Simulation summary

With DFT (r2SCAN), we obtain for zirconium ruthenium phosphide (#62) (remark: without LO-TO splitting) a highest zone-center phonon frequency of 381 cm⁻¹. With DFT (PBEsol), we obtain for Sr6TaO8 (#225) (remark: without LO-TO splitting) a highest zone-center phonon frequency of 512 cm⁻¹. With PET-MAD-S 1.6 (machine-learned potential), we obtain for La2YBiSb (Pmc21) (remark: without LO-TO splitting) a highest zone-center phonon frequency of 132 cm⁻¹. With DFT (PBEsol), we obtain for LaSO (#64) (remark: without LO-TO splitting) a highest zone-center phonon frequency of 502 cm⁻¹. When LaSO (Cmce) is measured, the highest zone-centre phonon is 498 cm⁻¹ (powder, Raman). Calculations on CdZn4Se4Te (#44) with DFT (r2SCAN) (remark: without LO-TO splitting) yield a highest zone-center phonon frequency of 228 cm⁻¹. With SevenNet-0 (machine-learned potential), we obtain for Ge7C (#8) (remark: doubtful: it relaxed to a cell whose proportions differ from the given one's by over 8%; without LO-TO splitting) a highest zone-center phonon frequency of 546 cm⁻¹. With PET-OMat-S (machine-learned potential), we obtain for Li2CdSiSe4 (#82) (-2.4% uniaxial strain along [100]) (remark: without LO-TO splitting) a highest zone-center phonon frequency of 400 cm⁻¹. Calculations on Sr2FeTeO6 (#2) with r2SCAN+U (remark: has imaginary modes; without LO-TO splitting) yield a highest zone-center phonon frequency of 717 cm⁻¹. Experimentally, Sr2FeTeO6 (C2/m) has a highest zone-centre phonon of 745 cm⁻¹ (powder, Raman). Calculations on CN (#58) (-4.5% biaxial strain in the (010) plane, other dimensions held) with PET-OMat-S (machine-learned potential) (remark: without LO-TO splitting) yield a highest zone-center phonon frequency of 1467 cm⁻¹. As measured, unstrained CN (Pbca) has a highest zone-centre phonon of 2340 cm⁻¹ (20 K, Raman spectroscopy). With DFT (r2SCAN), we obtain for SrLu2S4 (Fd-3m) (remark: without LO-TO splitting) a highest zone-center phonon frequency of 336 cm⁻¹. Calculations on Ba4AsI5 (#12) with PET-OMat-S (machine-learned potential) (remark: without LO-TO splitting) yield a highest zone-center phonon frequency of 127 cm⁻¹. Calculations on TaPtZn2 (P4mm) with DFT (PBEsol) (remark: without LO-TO splitting) yield a highest zone-center phonon frequency of 209 cm⁻¹. Calculations on RbAlPH (#186) (-1.5% biaxial strain in the (0001) plane) with DFT (r2SCAN) (remark: without LO-TO splitting) yield a highest zone-center phonon frequency of 1712 cm⁻¹. Calculations on Rb4RuO4 (#12) (+3.38% shear strain between [100] and [010]) with DFT (PBEsol) (remark: without LO-TO splitting) yield a highest zone-center phonon frequency of 687 cm⁻¹. Calculations on B4PAsSb2 (Pmm2) (at 2 GPa) with hybrid DFT (HSE06) (remark: without LO-TO splitting) yield a highest zone-center phonon frequency of 737 cm⁻¹. With PET-OMat-S (machine-learned potential), we obtain for In4HgSe3 (#31) (remark: without LO-TO splitting) a highest zone-center phonon frequency of 163 cm⁻¹. Calculations on InGa3P2Bi2 (#6) with hybrid DFT (HSE06) (remark: without LO-TO splitting) yield a highest zone-center phonon frequency of 327 cm⁻¹. Calculations on MoRu2Ni2 (#107) (+1.5% shear strain between [001] and [110]) with PET-OMat-S (machine-learned potential) (remark: without LO-TO splitting) yield a highest zone-center phonon frequency of 241 cm⁻¹. With DFT-LDA, we obtain for InAlP2 (#122) (remark: without LO-TO splitting) a highest zone-center phonon frequency of 446 cm⁻¹. Calculations on Sc6PtSe5 (#12) with DFT (PBEsol) (remark: without LO-TO splitting) yield a highest zone-center phonon frequency of 242 cm⁻¹. With DFT (r2SCAN), we obtain for trirubidium hydrogen diselenate (#15) (remark: has imaginary modes; without LO-TO splitting) a highest zone-center phonon frequency of 1575 cm⁻¹. Calculations on calcium tungstate (#88) with r2SCANh (remark: without LO-TO splitting) yield a highest zone-center phonon frequency of 943 cm⁻¹. In experiments on CaWO4 (I41/a), the highest zone-centre phonon is 910 cm⁻¹ (spontaneous Raman). Calculations on Ga2Al4N5P (#156) (+1.5% biaxial strain in the (11-20) plane) with DFT (r2SCAN) (remark: without LO-TO splitting) yield a highest zone-center phonon frequency of 789 cm⁻¹. With DFT (r2SCAN), we obtain for RhPt2Zn (#65) (-3% biaxial strain in the (001) plane) (remark: without LO-TO splitting) a highest zone-center phonon frequency of 250 cm⁻¹. Calculations on B2BrI5 (#6) (at 4 GPa) with rVV10 (remark: without LO-TO splitting) yield a highest zone-center phonon frequency of 720 cm⁻¹. Calculations on La2ZnPdO6 (P21/c) with DFT (r2SCAN) (remark: without LO-TO splitting) yield a highest zone-center phonon frequency of 610 cm⁻¹. Calculations on SrCa8As6 (#148) with r2SCAN+rVV10 (remark: without LO-TO splitting) yield a highest zone-center phonon frequency of 241 cm⁻¹. Calculations on Ag3PdF7 (#8) with DFT (r2SCAN) (remark: without LO-TO splitting) yield a highest zone-center phonon frequency of 553 cm⁻¹. With r2SCAN+U, we obtain for Sr2MnHfO6 (#87) (remark: without LO-TO splitting) a highest zone-center phonon frequency of 823 cm⁻¹. With rVV10, we obtain for C10H10Br6IN2P (#12) (remark: without LO-TO splitting) a highest zone-center phonon frequency of 3127 cm⁻¹. With PET-OMat-S (machine-learned potential), we obtain for SrIrPdO6 (#149) (remark: without LO-TO splitting) a highest zone-center phonon frequency of 649 cm⁻¹. Calculations on SnZn2F6 (#189) with SevenNet-0 (machine-learned potential) (remark: without LO-TO splitting) yield a highest zone-center phonon frequency of 417 cm⁻¹.